Values from experiment

[experimental] Ta5Si3 (β, W5Si3 type, I4/mcm, 32 atoms per cell): volume of the unit cell = 493.9 Å³, or 15.44 Å³ per atom
[experimental] AlHO2 (Pnma, 16 atoms per cell, diffraction): volume of the unit cell = 118 Å³, or 7.38 Å³ per atom
[experimental] Ba3NiSb2O9 (6H-A hexagonal perovskite, P63/mmc, Z = 2, powder, diffraction): volume of the unit cell = 424.6 Å³, or 14.15 Å³ per atom
[experimental] Sn (beta-Sn, tetragonal, I41/amd, 4 atoms per cell, powder, XRD): volume of the unit cell = 108.2 Å³, or 27.04 Å³ per atom
[experimental] ReH7C2O5 (P-1, 30 atoms per cell, 193 K, diffraction): volume of the unit cell = 283.3 Å³, or 9.44 Å³ per atom
[experimental] ErS (Fm-3m, 8 atoms per cell, diffraction): volume of the unit cell = 161.2 Å³, or 20.15 Å³ per atom
[experimental] H5C3N2O2 (P-1, Z = 4, 150 K, diffraction): volume of the unit cell = 454.8 Å³, or 9.47 Å³ per atom
[experimental] LaNi5 (CaCu5 type, P6/mmm, Z = 1): volume of the unit cell = 86.84 Å³, or 14.47 Å³ per atom
[experimental] Hg3SO4O2 (schuetteite, P3121, Z = 3): volume of the unit cell = 435 Å³, or 14.50 Å³ per atom
[experimental] SbCl3F2 (I-4, Z = 8, diffraction): volume of the unit cell = 1245 Å³, or 25.94 Å³ per atom
[experimental] Cs2CuF6 (Fm-3m, Z = 4, diffraction): volume of the unit cell = 698.6 Å³, or 19.40 Å³ per atom
[experimental] TbMn2Ge2 (ThCr2Si2 type, I4/mmm, 10 atoms per cell, powder, X-ray diffraction): volume of the unit cell = 173.5 Å³, or 17.35 Å³ per atom
[experimental] Cu7PSe6 (Pna21, 56 atoms per cell, diffraction): volume of the unit cell = 1029 Å³, or 18.37 Å³ per atom
[experimental] Li2CoS2O8 (Pbca, Z = 8, 298 K, diffraction): volume of the unit cell = 1149 Å³, or 11.05 Å³ per atom
[experimental] RhTe2 (C2, Pa-3, Z = 4): volume of the unit cell = 267.3 Å³, or 22.28 Å³ per atom
[experimental] W2C (ε-Fe2N type, P-31m, Z = 3, powder, neutron diffraction): volume of the unit cell = 110.2 Å³, or 12.24 Å³ per atom